crystal & symmetry & case & theory & result & experimental value \\
\hline
UReB3 & No. 194 & +0.8% uniaxial strain along [11-20] & PBEsol & cell volume per atom 11.2 Å^3/atom & unstrained UReB3 (P63/mmc): volume = 11.40 Å³/atom (diffraction) \\
Pd6PtAg & P4/mmm & - & r2SCAN & R at λ = 450 nm 65 %; R at λ = 550 nm 68 %; R at λ = 633 nm 71 %; R at λ = 650 nm 72 % & - \\
KSr2F6 & No. 71 & - & r2SCAN & depth of the opposite-spin valence-band top below the VBM 0.00 eV & - \\
Cr3Ir7 & No. 11 & - & r2SCAN & crystal density 18.25 g/cm³; ΔE vs. competing phases 32 meV/atom; E_coh 6.25 eV per atom; density of states at the Fermi level 0.80 per eV per atom & - \\
Y2AuZn5 & No. 11 & - & r²SCAN+SOC & N(E) within ~0.4 eV of E_F 0.493 states/eV per atom & - \\
Tl3(SeO4)F & No. 215 & - & r2SCAN & O 2p orbital occupancy per atom 4.8; barycentre of the filled part of the O 2p band referenced to the valence band edge E_v -2.81 eV; F 2p orbital occupancy per atom 5.6; barycentre of the filled part of the F 2p band referenced to the valence band edge E_v -2.01 eV & - \\
MnV4O12 & No. 5 & at 300 K & r²SCAN+U & upper cut-off frequency enclosing 50% of the integrated spectral thermal conductivity κ(ω) 54 cm^-1; upper cut-off frequency enclosing 90% of the integrated spectral thermal conductivity κ(ω) 351 cm^-1 & - \\
TiNiSi-type LaPtSn & - & Sn-119 Moessbauer spectrometry & r2SCAN & Sn IS vs. CaSnO3 or SnO2 1.76 mm/s; Mössbauer quadrupole splitting of tin -0.67 mm/s; electric field gradient (EFG) V_zz at tin nuclei 7.96 ×10²¹ V/m²; η_Q(Sn) 0.24 & - \\
wurtzite AlN & P63mc & Cl on N's site, in the growth that favours it most & r²SCAN with HSE06 band edges & formation energy (E_F = E_g/2) 2.75 eV & - \\
Y2Ag2Al & Immm & - & r2SCAN & electric field gradient (EFG) V_zz at yttrium nuclei -1.05 ×10²¹ V/m²; η_Q(Y) 0.25; electric field gradient (EFG) V_zz at silver nuclei 9.34 ×10²¹ V/m²; η_Q(Ag) 0.36; electric field gradient (EFG) V_zz at aluminum nuclei 0.89 ×10²¹ V/m²; η_Q(Al) 0.05 & - \\
CdInVF6 & No. 5 & - & r²SCAN+U shifted to the HSE06 gap & RI at 589 nm (38° from the c axis) 1.64; refractive index at 589 nm in a direction 38° from the a axis 1.66; real part of the refractive index for E ∥ b at 589 nm 1.66 & - \\
Nb2FeAl3 & No. 194 & - & r²SCAN + SOC & Nb orbital magnetic moment (spin quantization axis along c) 0.001 μ_B; Fe orbital magnetic moment (spin quantization axis along c) 0.073 μ_B; orbital magnetic moment of niobium with spins along the a axis -0.002 μ_B & - \\
Ga5N2Sb3 & No. 160 & - & r2SCAN & ΔH_f 0.13 eV per atom & - \\
FeB-type YPt & - & - & r2SCAN & rigidity modulus 34.9 GPa; modulus of elasticity in tension 94.7 GPa; Poisson coefficient 0.36; crystal density 10.7 g/cm³; bulk modulus of elasticity 109 GPa; Ranganathan–Ostoja-Starzewski anisotropy index 0.55 & - \\
PdBr2 & C2/c & - & r²SCAN+rVV10 & B/G ratio 2.31; longitudinal wave speed c_L 2.17 km/s; S-wave velocity V_S 1.13 km/s; average acoustic velocity 1.27 km/s; Debye temperature 126 K; κ_min 0.28 W/m-K & - \\
Zr12AlSn3 & No. 123 & - & r2SCAN & mean net atomic charge of Zr from Bader analysis 0.53 e; mean net atomic charge of Al from Bader analysis -1.27 e; mean net atomic charge of Sn from Bader analysis -1.69 e & - \\